Q: What does rev-vdW-DF2 give for ScAu (space group #221)?
A: The energy of formation is -0.85 eV/atom.
Experiment gives it a formation enthalpy of -152 kJ/mol.